| Crystal | Space group | System | Method | Remark | Result | experiment |
|---|---|---|---|---|---|---|
| glassy Al0.66Ta0.21Hf0.13O1.775 | - | - | r2SCAN+rVV10 | a learned potential made the glass | vibrational entropy at 300 K 1.88 k_B per atom; zero-point energy 83.0 meV/atom | - |
| monoclinic Mg2Sn2AsP3 | C2 | - | r2SCAN+rVV10 | - | isochoric heat capacity (50 K) 48.0 J/(mol K); isochoric heat capacity (100 K) 100.0 J/(mol K); isochoric heat capacity (200 K) 158.4 J/(mol K); isochoric heat capacity (298 K) 178.4 J/(mol K); isochoric heat capacity (600 K) 193.6 J/(mol K); isochoric heat capacity (1000 K) 197.6 J/(mol K) | - |
| B1 zirconium(III) nitride (ZrN) | - | - | r2SCAN | - | volume at 300 K 12.17 Å³/atom; density at 300 K 7.18 g/cm³; static bulk modulus 262 GPa; bulk modulus at 0 K 257 GPa; bulk modulus at 300 K 254 GPa; heat capacity at constant pressure at 300 K 40.8 J/(mol K) | volume 11.99 Å³/atom (diffraction), density 7.09 g/cm³ (fcc), bulk modulus 248 GPa, heat capacity 9.65 cal/(mol K) (298.15 K, low-temperature calorimetry) |
| monoclinic La2FeC2 | C2/m | - | r2SCAN | - | energy above hull 64 meV/atom; cohesive energy 5.72 eV/atom; states at Fermi level 0.35 per eV per atom; unenhanced Sommerfeld coefficient 4.15 mJ/(mol K²); density 6.52 g/cm³ | - |
| Ni2Rh7 | P-31m | - | r2SCAN | - | energy above hull 37 meV/atom; cohesive energy 5.23 eV/atom; states at Fermi level 1.21 per eV per atom; unenhanced Sommerfeld coefficient 25.56 mJ/(mol K²); density 11.71 g/cm³ | - |
| NiPd2Sn4 | R-3m | - | r2SCAN | - | energy above hull 34 meV/atom; cohesive energy 4.01 eV/atom; states at Fermi level 0.34 per eV per atom; unenhanced Sommerfeld coefficient 5.53 mJ/(mol K²); density 8.76 g/cm³; formation energy with spin-orbit coupling -0.309 eV/atom | - |
| monoclinic vanadium diphosphide (VP2) | C2/m | - | PBEsol+DMFT | - | electronic heat capacity coefficient γ 0.966 mJ/(mol K²) | - |
| rock salt rubidium chloride (RbCl) | Fm-3m | - | r2SCAN+rVV10 | - | isochoric heat capacity (50 K) 27.4 J/(mol K); isochoric heat capacity (100 K) 41.8 J/(mol K); isochoric heat capacity (200 K) 47.6 J/(mol K); isochoric heat capacity (298 K) 48.8 J/(mol K); isochoric heat capacity (600 K) 49.6 J/(mol K); isochoric heat capacity (1000 K) 49.8 J/(mol K) | heat capacity 52.38 J/(mol K) (298 K) |
| Zn2Ni3O8 | P63mc | - | r2SCAN+U | - | vibrational entropy (50 K) 8 J/(mol K); vibrational entropy (100 K) 38 J/(mol K); vibrational entropy (200 K) 117 J/(mol K); vibrational entropy (298 K) 196 J/(mol K); vibrational entropy (600 K) 382 J/(mol K); vibrational entropy (1000 K) 538 J/(mol K) | - |
| Cr3N | P6322 | -3% biaxial strain in the (0001) plane | PBEsol+DMFT | - | electronic heat capacity coefficient γ 10.992 mJ/(mol K²) | - |
| tetragonal YZr2Ni9 | P4/mmm | - | r2SCAN | - | energy above hull 75 meV/atom; cohesive energy 5.12 eV/atom; states at Fermi level 0.25 per eV per atom; unenhanced Sommerfeld coefficient 7.1 mJ/(mol K²); density 8.40 g/cm³ | - |
| hexagonal La2Pd2SiP | P-6m2 | - | r2SCAN | - | energy above hull 35 meV/atom; cohesive energy 5.23 eV/atom; states at Fermi level 0.38 per eV per atom; unenhanced Sommerfeld coefficient 5.40 mJ/(mol K²); density 6.96 g/cm³ | - |
| tetragonal Zr2W3TiC6 | P4mm | +2% equibiaxial strain in (100) | PBEsol+DMFT | doubtful: differences from other cells or methods may come from unequal k-meshes, smearings or other settings | electronic heat capacity coefficient γ 9.72 mJ/(mol K²) | - |
| orthorhombic BiCu2O2(AsO4) | Pnma | - | r2SCAN | - | isochoric heat capacity (50 K) 39 J/(mol K); isochoric heat capacity (100 K) 90 J/(mol K); isochoric heat capacity (200 K) 156 J/(mol K); isochoric heat capacity (298 K) 192 J/(mol K); isochoric heat capacity (600 K) 231 J/(mol K); isochoric heat capacity (1000 K) 242 J/(mol K) | - |
| double perovskite NaPr2IrO6 | - | - | r2SCAN | - | isochoric heat capacity (50 K) 38 J/(mol K); isochoric heat capacity (100 K) 90 J/(mol K); isochoric heat capacity (200 K) 164 J/(mol K); isochoric heat capacity (298 K) 200 J/(mol K); isochoric heat capacity (600 K) 235 J/(mol K); isochoric heat capacity (1000 K) 244 J/(mol K) | - |
| tetragonal La2Cu4Ga3Sn | P-4m2 | - | r2SCAN | - | energy above hull 33 meV/atom; cohesive energy 4.00 eV/atom; states at Fermi level 0.49 per eV per atom; unenhanced Sommerfeld coefficient 11.5 mJ/(mol K²); density 7.49 g/cm³; formation energy with spin-orbit coupling -0.477 eV/atom | - |
| Ta2Se | P4/nmm | - | PBEsol with spin–orbit coupling | - | superconducting gap 0.55 meV; gap spread 43 %; London penetration depth 110 nm; coherence length 49 nm; Sommerfeld coefficient with phonon enhancement 9.1 mJ/(K² mol of formula units); states of both spins at Fermi level 0.76 per eV per atom | Sommerfeld coefficient 12.39 mJ/(mol K²) (from the low-temperature heat capacity, on a polycrystal) |
| B2 PdCu | Pm-3m | - | r2SCAN | - | mean linear thermal expansion coefficient at 300 K 12.94 10⁻⁶/K; mean Grüneisen parameter at 300 K 2.248; heat capacity at constant pressure at 300 K 49.50 J/(mol K); entropy at 298.15 K 70.48 J/(mol K) | - |
| RbTl2U3Se8 | Cm | - | r2SCAN+rVV10 | - | energy above hull 71 meV/atom; cohesive energy 4.44 eV/atom; states at Fermi level 0.11 per eV per atom; unenhanced Sommerfeld coefficient 3.6 mJ/(mol K²); density 6.42 g/cm³; formation energy with spin-orbit coupling -1.210 eV/atom | - |
| hexagonal CePtIn | P-62m | - | r2SCAN | - | isochoric heat capacity (50 K) 40.8 J/(mol K); isochoric heat capacity (100 K) 62.7 J/(mol K); isochoric heat capacity (200 K) 71.4 J/(mol K); isochoric heat capacity (298 K) 73.2 J/(mol K); isochoric heat capacity (600 K) 74.4 J/(mol K); isochoric heat capacity (1000 K) 74.7 J/(mol K) | - |
| tetragonal Lu5In3O | I4/mcm | - | r2SCAN | - | energy above hull 0.0 meV/atom; cohesive energy 4.65 eV/atom; states at Fermi level 0.24 per eV per atom; unenhanced Sommerfeld coefficient 5.13 mJ/(mol K²); density 9.48 g/cm³ | - |
| orthorhombic YRhZn | Pnma | - | r2SCAN | - | energy above hull 0.0 meV/atom; cohesive energy 4.43 eV/atom; states at Fermi level 0.48 per eV per atom; unenhanced Sommerfeld coefficient 3.42 mJ/(mol K²); density 7.62 g/cm³ | - |
| orthorhombic Sr3Pt2Sn3 | Cmcm | - | r2SCAN | - | energy above hull 25 meV/atom; cohesive energy 4.19 eV/atom; states at Fermi level 0.62 per eV per atom; unenhanced Sommerfeld coefficient 11.68 mJ/(mol K²); density 7.67 g/cm³; formation energy with spin-orbit coupling -0.860 eV/atom | - |
| monoclinic KAgV2Te2O12 | Cc | - | r2SCAN+U, harmonic, at constant volume | - | harmonic heat capacity at 298 K by r2SCAN+U 335 J/(mol K) | - |
| rhombohedral ScInF6 | R-3 | - | r2SCAN | - | isochoric heat capacity (50 K) 38.4 J/(mol K); isochoric heat capacity (100 K) 88.8 J/(mol K); isochoric heat capacity (200 K) 144.0 J/(mol K); isochoric heat capacity (298 K) 168.0 J/(mol K); isochoric heat capacity (600 K) 190.4 J/(mol K); isochoric heat capacity (1000 K) 196.0 J/(mol K) | - |
| tetragonal Ba2AgTeO6 | I4/m | - | r2SCAN | - | isochoric heat capacity (50 K) 54 J/(mol K); isochoric heat capacity (100 K) 112 J/(mol K); isochoric heat capacity (200 K) 177 J/(mol K); isochoric heat capacity (298 K) 207 J/(mol K); isochoric heat capacity (600 K) 237 J/(mol K); isochoric heat capacity (1000 K) 245 J/(mol K) | - |
| trigonal WMo3Te2Se6 | P3m1 | - | r2SCAN+rVV10 | - | isochoric heat capacity (50 K) 68 J/(mol K); isochoric heat capacity (100 K) 170 J/(mol K); isochoric heat capacity (200 K) 253 J/(mol K); isochoric heat capacity (298 K) 277 J/(mol K); isochoric heat capacity (600 K) 294 J/(mol K); isochoric heat capacity (1000 K) 298 J/(mol K) | - |
| tetragonal Mn2FeAl3 | P4/mmm | - | r2SCAN | - | energy above hull 17 meV/atom; cohesive energy 3.93 eV/atom; states at Fermi level 0.48 per eV per atom; unenhanced Sommerfeld coefficient 6.78 mJ/(mol K²); density 5.15 g/cm³ | - |
| BiSn4TeSe2 | P2/m | - | r2SCAN+rVV10 | - | energy above hull 95 meV/atom; cohesive energy 3.25 eV/atom; states at Fermi level 0.45 per eV per atom; unenhanced Sommerfeld coefficient 8.48 mJ/(mol K²); density 7.00 g/cm³; formation energy with spin-orbit coupling -0.206 eV/atom | - |
| wurtsalt ZnZrN2 | P3m1 | element: Zn | r2SCAN, harmonic | - | ratio of the lowest phonon gap's upper edge to its lower (1 if there is no gap) by r2SCAN 1.12; zero-point energy by r2SCAN 63.2 meV per atom; vibrational entropy at 298 K by r2SCAN 82.8 J/(mol K); mean frequency of Zn's vibrations by r2SCAN 163 cm⁻¹; mean force constant of Zn by r2SCAN 129 N/m; root-mean-square displacement of Zn along one axis at 0 K by r2SCAN 0.0436 Å | - |
| monoclinic In5Sn | C2/m | - | r2SCAN | - | cohesive energy 2.52 eV/atom; states at Fermi level 0.43 per eV per atom; unenhanced Sommerfeld coefficient 6.00 mJ/(mol K²); density 7.09 g/cm³; formation energy with spin-orbit coupling 0.020 eV/atom | - |
| orthorhombic Mg2CdSeS2 | Cmc21 | - | r2SCAN+rVV10, harmonic | - | ratio of the lowest phonon gap's upper edge to its lower (1 if there is no gap) by r2SCAN 1.03; zero-point energy by r2SCAN 38.4 meV per atom; vibrational entropy at 298 K by r2SCAN 186.6 J/(mol K) | - |